Calculated properties

compound; symmetry; measured; theory; result
Al4RuBa; Pmma; -; r2SCAN meta-GGA; "energy above hull (E_hull) 99 meV per atom; E_coh per atom 4.22 eV/atom; electronic DOS g(E_F) 0.54 per eV per atom; band-structure Sommerfeld coefficient γ_band 7.56 mJ/(mol K²); calculated density 4.39 g cm⁻³"
NiCoSb6; C2/m; -; r2SCAN meta-GGA; "energy above hull (E_hull) 16 meV per atom; E_coh per atom 3.21 eV/atom; electronic DOS g(E_F) 0.40 per eV per atom; band-structure Sommerfeld coefficient γ_band 7.44 mJ/(mol K²); calculated density 7.42 g cm⁻³; SOC-corrected formation energy -0.123 eV/atom"
CuSc2Ge2; P4/mbm; -; r2SCAN meta-GGA; "energy above hull (E_hull) 93 meV per atom; E_coh per atom 4.63 eV/atom; electronic DOS g(E_F) 0.49 per eV per atom; band-structure Sommerfeld coefficient γ_band 5.75 mJ/(mol K²); calculated density 5.67 g cm⁻³"
TiTa2Mn; P4/mmm; -; r2SCAN meta-GGA; "energy above hull (E_hull) 66 meV per atom; E_coh per atom 5.96 eV/atom; electronic DOS g(E_F) 0.89 per eV per atom; band-structure Sommerfeld coefficient γ_band 8.40 mJ/(mol K²); calculated density 12.22 g cm⁻³; SOC-corrected formation energy -0.016 eV/atom"
Fe5Mn24; Fmm2; -; r2SCAN meta-GGA; "energy above hull (E_hull) 120 meV per atom; E_coh per atom 3.36 eV/atom; electronic DOS g(E_F) 0.82 per eV per atom; band-structure Sommerfeld coefficient γ_band 56.0 mJ/(mol K²); calculated density 6.69 g cm⁻³"
silver subfluoride (Ag2F); P-3m1; Sommerfeld coefficient = 0.621 mJ/(mol K²), density = 8.57 g/cm³; r2SCAN meta-GGA; "energy above hull (E_hull) 0.0 meV per atom; E_coh per atom 3.05 eV/atom; electronic DOS g(E_F) 0.11 per eV per atom; band-structure Sommerfeld coefficient γ_band 0.78 mJ/(mol K²); calculated density 8.77 g cm⁻³"
Al3Au2Mg; Pmc2_1; -; r2SCAN meta-GGA; "energy above hull (E_hull) 96 meV per atom; E_coh per atom 3.63 eV/atom; electronic DOS g(E_F) 0.25 per eV per atom; band-structure Sommerfeld coefficient γ_band 3.54 mJ/(mol K²); calculated density 7.96 g cm⁻³; SOC-corrected formation energy -0.437 eV/atom"
PtY4; I4/m; -; r2SCAN meta-GGA; "energy above hull (E_hull) 75 meV per atom; E_coh per atom 4.96 eV/atom; electronic DOS g(E_F) 0.56 per eV per atom; band-structure Sommerfeld coefficient γ_band 6.55 mJ/(mol K²); calculated density 6.40 g cm⁻³; SOC-corrected formation energy -0.521 eV/atom"
Au2NaCs2; C2/c; -; r2SCAN meta-GGA; "energy above hull (E_hull) 30 meV per atom; E_coh per atom 2.14 eV/atom; electronic DOS g(E_F) 0.35 per eV per atom; band-structure Sommerfeld coefficient γ_band 4.10 mJ/(mol K²); calculated density 5.92 g cm⁻³; SOC-corrected formation energy -0.251 eV/atom"
ReYB4; Pbam; -; r2SCAN meta-GGA; "energy above hull (E_hull) 0.0 meV per atom; E_coh per atom 6.71 eV/atom; electronic DOS g(E_F) 0.26 per eV per atom; band-structure Sommerfeld coefficient γ_band 3.66 mJ/(mol K²); calculated density 8.51 g cm⁻³; SOC-corrected formation energy -0.629 eV/atom"
In4Au7Pd; P-1; -; r2SCAN meta-GGA; "energy above hull (E_hull) 26 meV per atom; E_coh per atom 3.36 eV/atom; electronic DOS g(E_F) 0.32 per eV per atom; band-structure Sommerfeld coefficient γ_band 9.0 mJ/(mol K²); calculated density 13.48 g cm⁻³; SOC-corrected formation energy -0.218 eV/atom"
AlPtHf4; I422; -; r2SCAN meta-GGA; "energy above hull (E_hull) 56 meV per atom; E_coh per atom 6.33 eV/atom; electronic DOS g(E_F) 0.92 per eV per atom; band-structure Sommerfeld coefficient γ_band 12.96 mJ/(mol K²); calculated density 13.09 g cm⁻³; SOC-corrected formation energy -0.554 eV/atom"
CuTi6Se2; P-62m; -; r2SCAN meta-GGA; "energy above hull (E_hull) 26 meV per atom; E_coh per atom 4.75 eV/atom; electronic DOS g(E_F) 0.54 per eV per atom; band-structure Sommerfeld coefficient γ_band 11.52 mJ/(mol K²); calculated density 5.96 g cm⁻³"
BaSr2Zn3; P4/mmm; -; r2SCAN meta-GGA; "energy above hull (E_hull) 41 meV per atom; E_coh per atom 1.83 eV/atom; electronic DOS g(E_F) 0.65 per eV per atom; band-structure Sommerfeld coefficient γ_band 9.12 mJ/(mol K²); calculated density 4.58 g cm⁻³"
Sc5Co2In4; Pbam; -; r2SCAN meta-GGA; "energy above hull (E_hull) 2 meV per atom; E_coh per atom 4.05 eV/atom; electronic DOS g(E_F) 0.48 per eV per atom; band-structure Sommerfeld coefficient γ_band 12.4 mJ/(mol K²); calculated density 6.13 g cm⁻³"
Pt4PdW; Pmmm; -; r2SCAN meta-GGA; "energy above hull (E_hull) 26 meV per atom; E_coh per atom 6.01 eV/atom; electronic DOS g(E_F) 0.72 per eV per atom; band-structure Sommerfeld coefficient γ_band 10.14 mJ/(mol K²); calculated density 19.49 g cm⁻³; SOC-corrected formation energy -0.195 eV/atom"